DFT results

titanium indium boride (Ti2InB) in P6_3/mmc; r²SCAN; lowest optical phonon at the zone centre (negative if imaginary) 62.55 cm⁻¹
cubic rhenium trioxide in Pm-3m, uniaxially strained by -1.5% along [110]; PBEsol; lowest optical phonon at the zone centre (negative if imaginary) 364.2 cm⁻¹; electron-phonon coupling constant λ 0.185; electrons' mean free path at 300 K 28.34 nm
intermetallic Au2AgIn in P3m1; PBEsol; lowest optical phonon at the zone centre (negative if imaginary) 47.98 cm⁻¹; resistivity from phonons at 300 K (in the basal plane) 9.863 μΩ cm; resistivity from phonons at 300 K (along c) 8.155 μΩ cm; electron-phonon coupling constant λ 0.329; electrons' mean free path at 300 K 14.89 nm
HfGeN2 in R3m; PBEsol; lowest optical phonon at the zone centre (negative if imaginary) 129.5 cm⁻¹
wurtzite boron phosphide in P6_3mc; LDA; lowest optical phonon at the zone centre (negative if imaginary) 213.4 cm⁻¹
Be (beryllium) in P6_3/mmc, external pressure of 2.5 GPa; MACE-MPA-0 (machine-learned potential); lowest optical phonon at the zone centre (negative if imaginary) 487.1 cm⁻¹
sodium lithium hydride (NaLi2H3) in P-3m1, uniaxially strained by -2% along [11-20]; PBEsol; lowest optical phonon at the zone centre (negative if imaginary) 159.8 cm⁻¹; mean electronic relative permittivity 3.929
anatase titanium dioxide; GFN1-xTB (tight binding); lowest optical phonon at the zone centre (negative if imaginary) -77.95 cm⁻¹
rock-salt titanium carbide in Fm-3m, applied [110]–[001] shear of +3.38%; r²SCAN; lowest optical phonon at the zone centre (negative if imaginary) 490.6 cm⁻¹; electron-phonon coupling constant λ 0.221; electrons' mean free path at 300 K 21.57 nm
hcp titanium, under biaxial strain of -2.4% in the (0001) plane; GFN1-xTB (tight binding); lowest optical phonon at the zone centre (negative if imaginary) 147.8 cm⁻¹
intermetallic AuAg2In in P-3m1; r²SCAN; lowest optical phonon at the zone centre (negative if imaginary) 46.66 cm⁻¹; resistivity from phonons at 300 K (in the basal plane) 7.005 μΩ cm; resistivity from phonons at 300 K (along c) 8.859 μΩ cm; electron-phonon coupling constant λ 0.421; electrons' mean free path at 300 K 13.31 nm
MoZr2C2N in P3m1; r²SCAN; lowest optical phonon at the zone centre (negative if imaginary) 113.7 cm⁻¹
indium aluminum nitride (InAl2N3) in I-4m2, lattice parameters set to GaAl2N3 values; PBEsol; lowest optical phonon at the zone centre (negative if imaginary) 145.7 cm⁻¹
intermetallic TiTaZrAl5 in P4/mmm; PET-OMAD-S (machine-learned potential); lowest optical phonon at the zone centre (negative if imaginary) 132.9 cm⁻¹
intermetallic Au2PdIn in P3m1; PET-OMAD-S (machine-learned potential); lowest optical phonon at the zone centre (negative if imaginary) 60.45 cm⁻¹
intermetallic RhAgCu2 in P3m1; PBEsol; lowest optical phonon at the zone centre (negative if imaginary) 61.81 cm⁻¹; resistivity from phonons at 300 K (in the basal plane) 8.954 μΩ cm; electron-phonon coupling constant λ 0.327; electrons' mean free path at 300 K 9.809 nm
tetradymite-type Sb2SeTe2, uniaxially strained by +2.25% along [11-20]; PBE+D3(BJ); lowest optical phonon at the zone centre (negative if imaginary) 48.66 cm⁻¹
antifluorite sodium sulfide in Fm-3m; PBEsol; lowest optical phonon at the zone centre (negative if imaginary) 188.6 cm⁻¹; mean lattice thermal conductivity at 300 K 5.725 W/(m K); mean lattice thermal conductivity at 300 K with a single isotope of each element 5.741 W/(m K)
ordered Hf0.5Zr1.5CGe in Cmm2; SevenNet-0 (machine-learned potential) (remark: doubtful: it relaxed to a cell whose proportions differ from the given one's by over 8%); lowest optical phonon at the zone centre (negative if imaginary) -38.68 cm⁻¹
intermetallic CaZn5 in P6/mmm; PBEsol; lowest optical phonon at the zone centre (negative if imaginary) 74.48 cm⁻¹
TaSi3C4 in P3m1; GFN1-xTB (tight binding); lowest optical phonon at the zone centre (negative if imaginary) 79.55 cm⁻¹
antifluorite lithium sulfide in Fm-3m, external pressure of 6 GPa; PBEsol; lowest optical phonon at the zone centre (negative if imaginary) 406.4 cm⁻¹; mean lattice thermal conductivity at 300 K 27.20 W/(m K); mean lattice thermal conductivity at 300 K with a single isotope of each element 28.67 W/(m K)
TiMoC in P3m1; PBEsol; lowest optical phonon at the zone centre (negative if imaginary) 179.4 cm⁻¹
intermetallic HfPdPb in F-43m; LDA; lowest optical phonon at the zone centre (negative if imaginary) 131.6 cm⁻¹
intermetallic Mo3Al in Immm; PET-OMat-S (machine-learned potential); lowest optical phonon at the zone centre (negative if imaginary) 150.4 cm⁻¹
lead tin oxide (PbSnO2) in P4mm; rVV10; lowest optical phonon at the zone centre (negative if imaginary) 95.40 cm⁻¹
rock-salt barium selenide in Fm-3m, uniaxially strained by -1% along [111]; PBEsol; lowest optical phonon at the zone centre (negative if imaginary) 107.8 cm⁻¹; mean lattice thermal conductivity at 300 K 8.447 W/(m K); lattice thermal conductivity across the c axis at 300 K 8.433 W/(m K); lattice thermal conductivity along the c axis at 300 K 8.476 W/(m K); mean lattice thermal conductivity at 300 K with a single isotope of each element 8.667 W/(m K)
intermetallic PtRhCu2 in I-4m2; PBEsol; lowest optical phonon at the zone centre (negative if imaginary) 140.3 cm⁻¹
B2 cobalt aluminide in Pm-3m, uniaxially strained by +1.5% along [110]; r²SCAN; lowest optical phonon at the zone centre (negative if imaginary) 330.8 cm⁻¹
KSrCO3F in P-6m2, +0.75% uniaxial strain along [0001]; PBEsol; lowest optical phonon at the zone centre (negative if imaginary) 65.47 cm⁻¹; mean electronic relative permittivity 2.367; long-wavelength refractive index (mean over directions) 1.539; birefringence (extraordinary less ordinary index) -0.122; vs measured: unstrained KSrCO3F (P-6m2): size of the birefringence = 0.1049 (at 1064 nm, refractive indices measured at five wavelengths)
CaCAs2 in R-3m; LDA; lowest optical phonon at the zone centre (negative if imaginary) 95.45 cm⁻¹
titanium tantalum silicide (TiTaSi2) in P4/mmm; PBEsol; lowest optical phonon at the zone centre (negative if imaginary) 85.35 cm⁻¹